DFT results

formula; space group; case; theory; volume per atom [Å³/atom]; observed
calcite-type ScBO3; R-3c; -; GGA-PBEsol; 10.0; volume 9.93 Å³/atom (diffraction)
cubic Ag3KO2; Fd-3m; -; r²SCAN; 16.8; -
cubic Fe9S8; Fm-3m; -; r²SCAN; 17.0; -
triclinic AlCsSn2Te6; P1; -; HSEsol; 37.7; -
triclinic Be18F3NbO22W; P1; -; r²SCAN; 8.1; -
cubic CoH3Na; Pm-3m; -; GGA-PBE; 7.6; -
tetragonal ordered Nb0.25Ta0.75; P4/mmm; -; vdW-DF2; 19.1; -
tetragonal As3BaKMg3; P4/nmm; -; r²SCAN+rVV10; 25.8; -
trigonal CaP2Zn2; P-3m1; -1% axial strain in the [0001] direction; PET-OMat-S (machine-learned potential); 19.3; unstrained CaP2Zn2 (P-3m1): volume 19.31 Å³/atom (diffraction)
rhombohedral I2La2Te; R-3m; -; r²SCAN; 40.4; -
trigonal Bi2Mg2Sr; P-3m1; -; GGA-PBE; 33.0; -
orthorhombic BeF2; Imm2; -; GGA-PBE; 20.4; BeF2 (P6222): volume 12.43 Å³/atom (diffraction)
CsCl-type RuSi; Pm-3m; -; revPBE; 12.7; -
rhombohedral NpO6Sb; R-3; -; GGA-PBEsol; 14.4; -
stishovite (SiO2); P42/mnm; -; r²SCAN+rVV10; 7.8; volume 7.77 Å³/atom (diffraction)
tetragonal ordered HfAuGa0.5Al0.5; P-4m2; -; HSE; 20.3; -
MgCoNi2B2; P6222; -; r²SCAN; 9.8; -
diamond cubic Si; -; external pressure of 4.5 GPa; PET-MAD-S 1.6 (machine-learned potential); 19.3; Si (Fd-3m) at ambient pressure: volume 20.02 Å³/atom (298 K, diffraction)
Cs4CrP2Cl2; C2/m; -; r²SCAN+rVV10; 36.3; -
monoclinic Ba2GaTl3; P21/m; -; r²SCAN; 32.2; -
tetragonal GeSiTa; P4/nmm; -; GGA-PBEsol; 15.1; -
RbBiNb2O7; Pmc21; -; HSE; 15.2; -
monoclinic InO4Rb2Sc; P2/m; -; r²SCAN; 15.1; -
B2AsSb; R3m; -0.75% uniaxial strain along [0001]; GGA-PBEsol; 15.6; -
Ge5Te4S; R3m; -; r²SCAN+D4; 26.4; -
orthorhombic Sc7TiZr; Ama2; -; GGA-PBE; 23.5; -
monoclinic AsBiO4; P21/c; -; r²SCAN; 13.5; volume 13.35 Å³/atom (diffraction)
orthorhombic Cs2Hg2Po4Zn; C222; -; r²SCAN+rVV10; 39.1; -
sphalerite SeZn; -; -; GGA-PBEsol; 22.4; volume 22.76 Å³/atom (diffraction)
tetragonal Ge2Rh2Sr; I4/mmm; -; r²SCAN; 19.1; -
NdAlH6; R-3m; -; r²SCAN; 9.2; -
Pt2CuAl; I-4m2; -; r²SCAN; 14.0; -